First-principles data

Q: What does GGA-PBEsol give for α-magnesium hydride (under 1.5 GPa)?
A: The elastic stiffness c33 is 141.5 GPa, the elastic stiffness c44 is 38.39 GPa, the VRH Poisson's ratio is 0.267, the speed of sound (longitudinal, polycrystalline) is 8.160 km/s, the transverse sound velocity vt of the polycrystalline aggregate is 4.601 km/s and the Debye temperature ΘD from the average sound velocity is 713.9 K.

Task: estimate the GGA-PBEsol result for MoHf₄ (space group R3̄m) (lattice parameters set to Ta₄Mo values).
Answer: elastic stiffness c33 316.8 GPa, elastic stiffness c44 55.72 GPa, VRH Poisson's ratio 0.359, speed of sound (longitudinal, polycrystalline) 4.308 km/s, transverse sound velocity vt of the polycrystalline aggregate 2.019 km/s and Debye temperature ΘD from the average sound velocity 262.7 K

Task: estimate the rev-vdW-DF2 result for platinum (space group Fm3̄m).
Answer: elastic stiffness c33 323 GPa, elastic stiffness c44 63.1 GPa and elastic stiffness c66 63.1 GPa
Experiment gives it a C44 of 76.5 GPa (single crystal, 300 K).

Task: estimate the PBE+D3 result for chalcopyrite ZnSnAs2 (space group I-42d).
Answer: elastic stiffness c33 88.4 GPa, elastic stiffness c44 42.2 GPa and elastic stiffness c66 42.4 GPa

Task: estimate the GGA-PBEsol result for Mo₃V₃Sb₂ (space group R32).
Answer: elastic stiffness c33 350.1 GPa, elastic stiffness c44 118.9 GPa, VRH Poisson's ratio 0.283, speed of sound (longitudinal, polycrystalline) 6.267 km/s, transverse sound velocity vt of the polycrystalline aggregate 3.446 km/s and Debye temperature ΘD from the average sound velocity 461.0 K

Task: estimate the r²SCAN result for AgHfGe₂ (space group P4/nmm).
Answer: elastic stiffness c33 159.2 GPa, elastic stiffness c44 66.28 GPa, VRH Poisson's ratio 0.275, speed of sound (longitudinal, polycrystalline) 4.490 km/s, transverse sound velocity vt of the polycrystalline aggregate 2.502 km/s and Debye temperature ΘD from the average sound velocity 318.1 K

Q: What does GGA-PBEsol give for Zn₂CaSeO₆ (space group R3)?
A: The elastic stiffness c33 is 200.0 GPa, the elastic stiffness c44 is 55.87 GPa, the VRH Poisson's ratio is 0.327, the speed of sound (longitudinal, polycrystalline) is 6.518 km/s, the transverse sound velocity vt of the polycrystalline aggregate is 3.304 km/s and the Debye temperature ΘD from the average sound velocity is 496.0 K.

Task: estimate the HSE result for AlLa₂SrN (space group P4/mmm).
Answer: elastic stiffness c33 107.5 GPa, elastic stiffness c44 41.88 GPa, VRH Poisson's ratio 0.217, speed of sound (longitudinal, polycrystalline) 4.868 km/s, transverse sound velocity vt of the polycrystalline aggregate 2.927 km/s and Debye temperature ΘD from the average sound velocity 320.9 K

Task: estimate the r²SCAN result for Bi₅InMg₂ (space group I4/mmm) (remark: doubtful: it relaxed to a cell whose proportions differ from the given one's by over 8%).
Answer: elastic stiffness c33 49.69 GPa, elastic stiffness c44 10.49 GPa, VRH Poisson's ratio 0.437, speed of sound (longitudinal, polycrystalline) 2.552 km/s, transverse sound velocity vt of the polycrystalline aggregate 0.855 km/s and Debye temperature ΘD from the average sound velocity 94.57 K

Q: What does GGA-PBEsol give for Ga₂Cr₅Ti (space group P4̄m2)?
A: The elastic stiffness c33 is 347.6 GPa, the elastic stiffness c44 is 73.89 GPa, the VRH Poisson's ratio is 0.309, the speed of sound (longitudinal, polycrystalline) is 6.662 km/s, the transverse sound velocity vt of the polycrystalline aggregate is 3.501 km/s and the Debye temperature ΘD from the average sound velocity is 506.0 K.

Task: estimate the r2SCAN+D3 result for ferroelectric LiNbO3 (space group R3c).
Answer: elastic stiffness c33 247 GPa, elastic stiffness c44 64.2 GPa and elastic stiffness c66 74.9 GPa
Measurements on it find a C33 of 242.4 GPa (single crystal), a C44 of 60 GPa (single crystal) and a C66 of 75 GPa (single crystal, constant electric field).

Task: estimate the vdW-DF2 result for Cr₂Ca₃Si₃O₁₂ (space group Ia3̄d).
Answer: elastic stiffness c33 270 GPa, elastic stiffness c44 77.1 GPa and elastic stiffness c66 77.1 GPa
In the lab, it shows a C44 of 84 GPa (uvarovite, garnet, single crystal, 298 K).

Task: estimate the revTPSS result for rock-salt NaBr (space group Fm-3m).
Answer: elastic stiffness c33 41.8 GPa, elastic stiffness c44 9.7 GPa and elastic stiffness c66 9.7 GPa
Measurements on it find a C44 of 9.98 GPa (cubic, single crystal, 300 K).

Q: What does optB86b-vdW give for hcp thallium?
A: The elastic stiffness c33 is 55.5 GPa, the elastic stiffness c44 is 8.3 GPa and the elastic stiffness c66 is 4.3 GPa.
When it is measured, the C33 is 54.9 GPa (hexagonal, single crystal, 298 K), the C44 is 7.3 GPa (hexagonal, single crystal, 298 K, adiabatic) and the C66 is 2.7 GPa (hexagonal, single crystal, 298 K).

Q: What does optB88-vdW give for rock-salt ytterbium monosulfide (space group Fm3̄m)?
A: The elastic stiffness c33 is 155 GPa, the elastic stiffness c44 is 38.3 GPa and the elastic stiffness c66 is 38.3 GPa.

Q: What does GGA-PBEsol give for CsCdBiBr6 (space group P312)?
A: The elastic stiffness c33 is 10.96 GPa, the elastic stiffness c44 is 4.82 GPa, the VRH Poisson's ratio is 0.346, the speed of sound (longitudinal, polycrystalline) is 2.009 km/s, the transverse sound velocity vt of the polycrystalline aggregate is 0.976 km/s and the Debye temperature ΘD from the average sound velocity is 95.00 K.

Task: estimate the r²SCAN result for alpha-chromia.
Answer: elastic stiffness c33 357 GPa and elastic stiffness c66 108 GPa
Experimentally, it has a C33 of 362 GPa (eskolaite, 298 K).

Q: What does BEEF-vdW give for beta-HfB₂O₅?
A: The elastic stiffness c33 is 423 GPa, the elastic stiffness c44 is 146 GPa and the elastic stiffness c66 is 120 GPa.

Q: What does HSEsol give for B2 cesium chloride?
A: The elastic stiffness c33 is 38.5 GPa, the elastic stiffness c44 is 9.2 GPa and the elastic stiffness c66 is 9.2 GPa.
Experiment gives CsCl (Pm-3m) a C44 of 8 GPa (single crystal, 293 K, ultrasonic).

Task: estimate the AM05 result for B1 ytterbium telluride.
Answer: elastic stiffness c33 116 GPa, elastic stiffness c44 19.9 GPa and elastic stiffness c66 19.9 GPa

Q: What does rev-vdW-DF2 give for α-yttrium?
A: The elastic stiffness c33 is 85.9 GPa and the elastic stiffness c44 is 25.0 GPa.
Experimentally, it has a C33 of 76.9 GPa (295 K, measured values compiled by Hearmon) and a C44 of 24 GPa.

Task: estimate the GGA-PBEsol result for In2GaAlP4 (space group P3m1).
Answer: elastic stiffness c33 156.1 GPa, elastic stiffness c44 30.59 GPa, VRH Poisson's ratio 0.283, Vickers hardness predicted by an empirical model 5.702 GPa, speed of sound (longitudinal, polycrystalline) 5.513 km/s and transverse sound velocity vt of the polycrystalline aggregate 3.033 km/s

Task: estimate the r2SCAN+rVV10 result for orthorhombic zinc monoantimonide (space group Pbca).
Answer: elastic stiffness c33 105 GPa, elastic stiffness c44 22.8 GPa and elastic stiffness c66 38.8 GPa

Q: What does HSE give for Cu3AgAl4O8 (space group R-3m)?
A: The elastic stiffness c33 is 562.0 GPa, the elastic stiffness c44 is 31.33 GPa, the VRH Poisson's ratio is 0.311, the speed of sound (longitudinal, polycrystalline) is 7.219 km/s, the transverse sound velocity vt of the polycrystalline aggregate is 3.779 km/s and the Debye temperature ΘD from the average sound velocity is 579.9 K.